{"formula": "monoclinic Nb2P4O15", "sg": "No. 4", "case": "C-on-O substitution (C_O), Wyckoff position 2a at (0.48, 0.77, 0.72), chemical potentials most favourable to the defect", "xc": "r2SCAN with HSE06 band edges", "remark": "further charges may be stable", "formation energy with Fermi level at valence band top (charge +2) [eV]": -2.87, "formation energy with Fermi level at valence band top (charge +1) [eV]": -0.52, "formation energy with Fermi level at valence band top (charge 0) [eV]": 3.06}
{"formula": "monoclinic TiNi2Pt2 intermetallic", "sg": "No. 13", "case": "(2+2) SL", "xc": "r2SCAN meta-GGA", "mean distance from Ni to its 12 nearest neighbours [Å]": 2.668, "mean distance from Pt to its 12 nearest neighbours [Å]": 2.703}
{"formula": "Ti6Al2C", "sg": "Fm-3m", "xc": "r2SCAN meta-GGA", "energy of formation [eV/atom]": -0.45}
{"formula": "Mo5CrSi2", "sg": "P-4m2", "xc": "r2SCAN meta-GGA", "mean field temperature [K]": 253, "Curie Weiss temperature [K]": 253, "magnon bandwidth [meV]": 350}
{"formula": "Y4Ni2Ge4Bi", "sg": "C2/m", "xc": "r2SCAN meta-GGA", "reflectance (450 nm) [%]": 45, "reflectance (550 nm) [%]": 49, "reflectance (633 nm) [%]": 51, "reflectance (650 nm) [%]": 51}
{"formula": "triclinic C14H18F6N2O2", "sg": "No. 2", "xc": "r2SCAN+rVV10", "energy above hull [meV/atom]": 253, "cohesive energy [eV/atom]": 4.60, "density [g/cm³]": 1.68}
{"formula": "hexagonal calcium carbide CaC6", "sg": "No. 194", "xc": "r2SCAN meta-GGA", "theoretical band gap [eV]": 0.00, "observed": "CaC6 (R-3m): band gap 0 eV (a metal, no gap)"}
{"formula": "rhombohedral barium strontium rhodium germanide BaSrRhGe", "sg": "No. 160", "case": "-1% (0001) biaxial strain", "xc": "r2SCAN meta-GGA", "remark": "doubtful", "mean Fermi velocity [10⁵ m/s]": 2.420}
{"formula": "HfP2S6", "sg": "Fdd2", "xc": "r2SCAN+rVV10", "mean Bader basin volume (Hf) [Å³]": 12.3, "mean Bader basin volume (P) [Å³]": 10.8, "mean Bader basin volume (S) [Å³]": 32.9}
{"formula": "orthorhombic TaNb3W2Mo6 intermetallic", "sg": "No. 71", "xc": "r2SCAN meta-GGA", "resistivity times mean free path along worst axis [×10⁻¹⁶ Ω m²]": 10.6}
{"formula": "YRh2Al5", "sg": "Immm", "xc": "r2SCAN meta-GGA", "reflectance (450 nm) [%]": 55, "reflectance (550 nm) [%]": 57, "reflectance (633 nm) [%]": 56, "reflectance (650 nm) [%]": 57}
{"formula": "amorphous SrxMg1−xO (x = 0.9)/GaN heterojunction", "xc": "dielectric-dependent PBE0", "remark": "a learned potential made the glass", "theoretical insulator gap [eV]": 4.313}
{"formula": "tetragonal copper cobalt arsenide CuCoAs", "sg": "No. 129", "case": "Sn-on-As substitution (Sn_As), 1-in-8 replacement", "xc": "HSE06 hybrid DFT", "density of states within about 0.4 eV of the Fermi level [states/eV per atom]": 0.246, "spin polarisation near the Fermi level [%]": 15.87, "largest spin moment on one atom [μB]": 1.846}
{"formula": "orthorhombic lithium indium selenide LiInSe2", "sg": "No. 33", "xc": "HSE06 hybrid DFT", "net moment [μB/atom]": 0.00}
{"formula": "orthorhombic calcium magnesium oxide Ca3MgO4", "sg": "No. 65", "case": "hole carriers", "xc": "HSE06 + spin-orbit coupling", "Seebeck coefficient at 900 K (doping 1e+18 per cm³) [μV/K]": 800, "Seebeck coefficient at 900 K (doping 1e+19 per cm³) [μV/K]": 602, "Seebeck coefficient at 900 K (doping 1e+20 per cm³) [μV/K]": 405, "Seebeck coefficient at 900 K (doping 1e+21 per cm³) [μV/K]": 216}
{"formula": "amorphous tellurium-oxygen (33.3 at.% Te and 66.7 at.% O)", "case": "N at an interstitial site (N_i), site-averaged", "xc": "r2SCAN meta-GGA", "remark": "the same calculation in HSE06 failed its lab check; a learned potential made the glass", "transition level above valence band (0/-3) [eV]": 1.38, "transition level above valence band (+1/-3) [eV]": 1.37}
{"formula": "orthorhombic lithium zirconium oxide Li4ZrO4", "sg": "No. 63", "xc": "HSE06 hybrid DFT", "theoretical least direct gap [eV]": 6.39}
{"formula": "orthorhombic NiPt2 intermetallic", "sg": "No. 62", "case": "(013) face", "xc": "r2SCAN meta-GGA", "work function [eV]": 5.21}
{"formula": "β-MgMoO4", "sg": "C2/m", "case": "interstitial O, in the growth that favours it most", "xc": "r2SCAN with HSE06 band edges", "remark": "further charges may be stable", "formation energy with Fermi level in mid gap [eV]": 2.71}
{"formula": "wurtzite GaN", "sg": "P63mc", "case": "+3% biaxial strain in the (10-10) plane, other dimensions held", "xc": "HSE06 hybrid DFT", "lowest optical phonon at the zone centre (negative if imaginary) [cm⁻¹]": 146.1}
{"formula": "orthorhombic SrPbGeO4", "sg": "No. 19", "xc": "r2SCAN meta-GGA", "energy above hull [meV/atom]": 0.0, "cohesive energy [eV/atom]": 5.01, "density [g/cm³]": 6.54, "formation energy with spin-orbit coupling [eV/atom]": -2.135}
{"formula": "monoclinic thallium lead chloride TlPb2Cl5", "sg": "No. 14", "xc": "r2SCAN+rVV10", "hole mass (at 7° from [101]) [m_e]": 1.4, "hole mass (at 11° from [10−1]) [m_e]": 1.6, "hole mass (along b) [m_e]": 2.2}
{"formula": "monoclinic ordered GeS0.75Te0.25", "sg": "No. 15", "xc": "PET-OMat-S (machine-learned potential)", "remark": "doubtful: it relaxed to a cell whose proportions differ from the given one's by over 8%; without LO-TO splitting", "top optical phonon [cm-1]": 270}
{"formula": "tetragonal Sc4FeAu3 intermetallic", "sg": "No. 123", "xc": "r2SCAN + spin-orbit coupling", "spin magnetisation [T]": 0.09}
{"formula": "monoclinic La6As3TeS2", "sg": "No. 12", "xc": "r2SCAN+rVV10", "nearest neighbours (La–As) [Å]": 2.96, "nearest neighbours (La–S) [Å]": 3.02, "nearest neighbours (La–Te) [Å]": 3.17}
{"formula": "hexagonal Nb6NiAl2 intermetallic", "sg": "No. 189", "xc": "r2SCAN meta-GGA", "field gradient Vzz (Ni) [×10²¹ V/m²]": 1.97, "field gradient's asymmetry (Ni)": 0.00, "quadrupole coupling size (Ni) [MHz]": 7.73, "highest NQR line (Ni) [MHz]": 3.86, "field gradient Vzz (Al) [×10²¹ V/m²]": 2.09, "field gradient's asymmetry (Al)": 0.00}
{"formula": "PbTe(111)/TlInSe2(100) heterojunction", "xc": "r2SCAN+rVV10 with HSE06 band edges", "valence offset (film less substrate) [eV]": 1.34, "conduction offset (film less substrate) [eV]": 0.775}
{"formula": "orthorhombic BeSiN2", "sg": "No. 33", "xc": "r2SCAN meta-GGA", "band gap's slope at 300 K [meV/K]": -0.28, "band gap's zero point shift [meV]": -446, "band gap's shift at 300 K [meV]": -478, "band gap's change from 0 to 300 K [meV]": -32, "mean electronic permittivity": 4.30}
{"formula": "β-MoGe2", "xc": "HISS", "volume [Å³/atom]": 14.6, "observed": "MoGe2 (Pnma): volume 15.65 Å³/atom (diffraction)"}
{"formula": "rhombohedral SiP", "sg": "No. 166", "case": "at a pressure of 3 GPa", "xc": "revPBE0", "theoretical band gap [eV]": 1.15, "observed": "SiP (Cmc21) at ambient pressure: band gap 1.71 eV"}
{"formula": "Zr2CoCu", "sg": "Fm-3m", "xc": "r2SCAN meta-GGA", "absorption of a small sphere in water (400 to 700 nm) [μm²/μm³]": 16, "absorption of a small sphere in water (700 to 1350 nm) [μm²/μm³]": 6.2}
{"formula": "tetragonal ScPt5Al intermetallic", "sg": "No. 123", "xc": "r2SCAN meta-GGA", "shear modulus [GPa]": 83.2, "Young's modulus [GPa]": 219, "Poisson ratio": 0.32, "density [g/cm³]": 15.5, "hydrostatic bulk modulus [GPa]": 197, "universal anisotropy index": 0.43}